Calculated properties

* Fe2Co3Pt3 [Pmmm]: r2SCAN Js 1.47 T, spin polarisation P(EF) -49 %
* Ca0.5Pb0.5SnO3/AgNbO3 on SrTiO3(001): a dielectric-dependent hybrid+SOC (remark: this method failed a lab check: barrier for electrons) conduction band offset Ec(second layer) − Ec(first layer) -1.401 eV
* Sc₃Hf₃TaN₈ [R-3m]: r2SCAN Fermi-level density of states g(EF) in the presence of SOC 0.14 per eV per atom, atomisation energy per atom including spin-orbit effects 6.98 eV atom⁻¹
* AsSb₅ [Cm], under biaxial strain of -1.6% in the (001) plane: LDA electronic density of states near the Fermi level (within about 0.2 eV) 0.115 states/eV per atom
* RbCr(C₂O₄)₂·2H₂O [C2/m]: r2SCAN+SOC spin magnetisation 0.14 T
* Ba4U3S10 [I4/mmm]: r2SCAN+rVV10 net magnetization 0.00 μB/atom
* Lu₅Y₃O₁₂ [I2₁2₁2₁]: r2SCAN elastic stiffness C44 80.2 GPa, elastic stiffness C55 80.8 GPa, elastic stiffness C66 79.6 GPa
* Ag₄Sb₃S₈ [R-3m]: r2SCAN volume per atom 22.5 Å^3/atom
* NiTl₃ [P4₂/mnm]: r2SCAN volume per atom 23.7 Å^3/atom
* O3-type NaCoO₂, -1% [1-100] uniaxial strain: PBEsol a-axis length 2.871 Å, lattice parameter c 15.42 Å, ρ 5.125 g/cm3, mean nearest-neighbour distance 2.014 Å, shortest Co nearest-neighbour distance 1.916 Å, maximum distance from Co to its first-shell neighbors 1.925 Å; vs experimental value: unstrained NaCoO2 (O3-type layered, R-3m): a = 2.886, c = 15.587 Å (300 K, hexagonal setting, synchrotron powder XRD)
* AlNbO₄(001) on top of SrV₂O₆(100): r2SCAN+rVV10 work of interfacial separation 0.274 J m-2, closest atomic contact across the interface 1.98 Å, interfacial dipole energy 0.509 eV
* AgPS [Pnma], under biaxial strain of -2.4% in the (001) plane: PBEsol volume per atom 19.6 Å^3/atom